Benchmark for monoclinic SrNb2O6

Density: calculated: DFT (r2SCAN) 5.14 g/cm³; hybrid DFT (HSE06) 5.16 g/cm³; r2SCANh 5.17 g/cm³ | measured: 5.11 g/cm³ (monoclinic, 298 K); 5.174 g/cm³ (from XRD lattice parameters)
Static dielectric constant: calculated: r2SCANh 30.1; DFT (r2SCAN) 32 | measured: 20.1 (ceramic, at 6.5 GHz); 28 (polycrystal, 92% dense, 295 K, dielectric spectroscopy)
Heat capacity at 300 K: calculated: r2SCAN, quasi-harmonic to first order, at constant pressure, with the electrons' part, if any 172.8 J/(K mol SrNb2O6) | measured: 170.2 J/(mol K) (heat capacity, 298.15 K)